With DFT-r2SCAN, we obtain for Sc6OsTe2 (P-62m) a plasma energy ħω_p of 1.75 eV, a Fermi-surface rms average of vF of 1.81 ×10⁵ m/s, an electrical resistivity times electron MFP of 32.3 ×10⁻¹⁶ Ω m², a ħω_p,min of 1.57 eV, a largest principal plasma frequency of 2.08 eV and a best-axis ρλ of 23.9 ×10⁻¹⁶ Ω m². Calculations on the Zr_Tb defect in LiTbSe2 (R-3m) with r2SCAN with HSE06 band edges (remark: further charges may be stable) yield a spectral width of the emission at T = 300 K (h⁺ capture, initial q = 0) of 0.33 eV. Calculations on WMo2Se6 (Cm) with MACE-MPA-0+D3(BJ) (machine-learned potential) yield a lowest q = 0 optical phonon frequency ν_opt (minus sign if imaginary) of 68.01 1/cm. With DFT-r2SCAN, we obtain for In_Hf–Sr_Hf in monoclinic hafnium(IV) oxide an association energy for In_Hf^- + Sr_Hf^2- ⇌ (In_Hf–Sr_Hf)^3- (> 0 is attractive) of -0.31 eV. Calculations on MgAsPN4 (Cc) with DFT-r2SCAN yield an effective mass of electrons of 0.45 m0. Calculations on a two-dimensional (2D) nanosheet of La2GeI2 (R-3m) (2L) with rVV10 yield a cleaving energy of 0.3 J/m². Calculations on Ca2ZnAsP (Cmc21) with DFT-r2SCAN (remark: signs depend on the cell's orientation) yield a piezoelectric strain coefficient d15 of -0.4 pC/N, a piezoelectric strain coefficient d24 of -13.4 pC/N, a piezoelectric strain coefficient d31 of 0.1 pC/N, a piezoelectric strain coefficient d32 of -11.2 pC/N and a piezoelectric strain coefficient d33 of 13.7 pC/N. Calculations on NaAsS2 (P21/c) with r2SCANh yield an enthalpy of formation of -0.7 eV atom⁻¹. Calculations on barium nickel tungstate (Fm-3m) (T = 600 K) with r2SCAN+U yield a frequency below which phonons contribute 50% of κL in 100 nm grains of 81 1/cm and a frequency below which phonons contribute 90% of κL in 100 nm grains of 397 1/cm. With B3LYP, we obtain for BaNd2CuO5 (P4/mbm) (remark: 4f moments left out) a magnetic moment per atom of 0.1 Bohr magnetons per atom. Calculations on CrPd2Au6 (C2/m) with DFT-HSE06 (remark: not the ground state) yield a magnetic moment per atom of 0.5 Bohr magnetons per atom. Calculations on the (1 0 0) surface plane of Zr2O(AsO4)2 (C2/m) (outermost layer ZrO3, subsurface O) with DFT-r2SCAN yield a surface energy of 0.5 J/m². Calculations on HfMn2As2 (I4/mmm) with r2SCAN+SOC yield an average volume per atom of 15 A^3/atom. Calculations on CaMn2AsN (Cmcm) with DFT-r2SCAN yield a Vzz at the N nucleus of -1.62 ×10²¹ V/m², an asymmetry parameter of the electric field gradient at N of 0.54, a N quadrupolar coupling constant CQ (absolute value) of 0.800 MHz and a highest ν_NQR(N) of 0.708 MHz. Calculations on Cd32SnSe23S8 (Cm) (spin-restricted) with HSEsol yield a calculated band gap Eg of 0.7 eV. Calculations on Sr2RhAu3In4 (P-4m2) with DFT-r2SCAN yield a reflectance at 450 nm of 56 %, a reflectance at 550 nm of 62 %, a reflectance at 633 nm of 67 % and a reflectance at 650 nm of 68 %. Calculations on TiV2Pt (Ama2) with DFT-r2SCAN yield a ⟨V_Bader⟩(Ti) of 10.1 Å^3, a ⟨V_Bader⟩(V) of 11.7 Å^3 and a ⟨V_Bader⟩(Pt) of 24.0 Å^3. Calculations on the dilute C_O defect in niobium(II) oxide (Pm-3m) with DFT-r2SCAN (remark: with a chemical potential of -4.44 eV for the replaced atom) yield a heat of solution ΔH_sol from the pure element of -0.28 eV. Calculations on Hf3S4Te2 (P-3m1) with r2SCAN+rVV10 yield a lowest q = 0 optical phonon frequency ν_opt (minus sign if imaginary) of 16.86 1/cm. With DFT-r2SCAN, we obtain for copper(II) diselenite (Pbcn) an average volume per atom of 13 A^3/atom. Experiment gives CuSe2O5 (C2/c) a volume of 13.97 Å³/atom (292 K, diffraction). With r2SCAN+U, we obtain for MnGa2WO8 (Cmmm) a Vzz at the Mn nucleus of -6.41 ×10²¹ V/m², an asymmetry parameter of the electric field gradient at Mn of 0.28, a Mn quadrupolar coupling constant CQ (absolute value) of 51.1 MHz, a highest ν_NQR(Mn) of 15.1 MHz, a Vzz at the Ga nucleus of 8.16 ×10²¹ V/m² and an asymmetry parameter of the electric field gradient at Ga of 0.24. Calculations on DyCr6Ge6 (Amm2) with DFT-r2SCAN yield an elastic tensor component C11 of 263 GPa, an elastic tensor component C12 of 46.2 GPa, an elastic tensor component C13 of 52.1 GPa, an elastic tensor component C22 of 152 GPa, an elastic tensor component C23 of 12.6 GPa and an elastic tensor component C33 of 158 GPa. Calculations on NaLiPo (Pnma) with r2SCAN+rVV10 shifted to the HSE06 gap yield a calculated absorption onset relative to the band gap of 0.12 eV, a photon energy at which the direct absorption coefficient reaches 10 μm⁻¹ of 3.25 eV, an α_dir(589 nm) of 1.6 per μm and an ideal solar cell efficiency η (thickness L = 0.5 μm, direct absorption) of 20.6 %. Calculations on electrons in the conduction band of rhodium diarsenide (P21/c) with HSE06 + SOC yield a maximum power factor divided by relaxation time at 300 K of 41 ×10¹⁰ W/(m K² s), a maximum power factor divided by relaxation time at 600 K of 93 ×10¹⁰ W/(m K² s) and a maximum power factor divided by relaxation time at 900 K of 130 ×10¹⁰ W/(m K² s). Calculations on Ba3SrCa2Mo2O12 (P-4m2) with r2SCAN shifted to the HSE06 gap yield a static refractive index n(0) of 2.13, a high-frequency dielectric constant ε∞ of 4.55, a n at 589 nm of 2.21, a long-wavelength birefringence of 0.000, a birefringence Δn at 589 nm of 0.000 and an Abbe no. of 18. Calculations on indium orthovanadate (I41/a) with B1WC yield a calculated band gap Eg of 3.0 eV. With DFT-r2SCAN, we obtain for CaY2Pt2Au (I4mm) a unit-cell edge length a of 4.962 Å, a c lattice constant of 21.33 Å, a D_calc of 10.18 g/cm³ and a mean NN distance of 2.978 Å. With LDA+SOC, we obtain for Mg3BiClI2 (Pm) a lowest q = 0 optical phonon frequency ν_opt (minus sign if imaginary) of 23.10 1/cm. Calculations on TlPdCl3 (Pm-3m) with DFT-r2SCAN yield a ⟨V_Bader⟩(Tl) of 30.2 Å^3, a ⟨V_Bader⟩(Pd) of 14.9 Å^3 and a ⟨V_Bader⟩(Cl) of 25.2 Å^3. Calculations on MgIr3Al2 (Cmmm) with DFT-r2SCAN yield a ⟨q_Bader⟩(Mg) of 1.63 e, a ⟨q_Bader⟩(Ir) of -2.04 e and a ⟨q_Bader⟩(Al) of 2.24 e. With DFT-r2SCAN, we obtain for Ru-99 Mossbauer data on Sc5Co4Ru (P4/mmm) a Ru isomer shift relative to Ru metal of -0.06 mm/s, a Ru Mössbauer quadrupole coupling constant e²qQ of 0.16 mm/s, a Vzz at the Ru nucleus of 2.04 ×10²¹ V/m² and an asymmetry parameter of the electric field gradient at Ru of 0.00. Calculations on SrLaCuTe3 (Cmcm) with r2SCAN+rVV10 shifted to the HSE06 gap yield a static refractive index n(0) of 2.81, a high-frequency dielectric constant ε∞ of 7.91, a n at 589 nm of 3.28, a long-wavelength birefringence of 0.071, a birefringence Δn at 589 nm of 0.059 and a photon energy at which the direct absorption coefficient reaches 1 μm⁻¹ of 1.95 eV.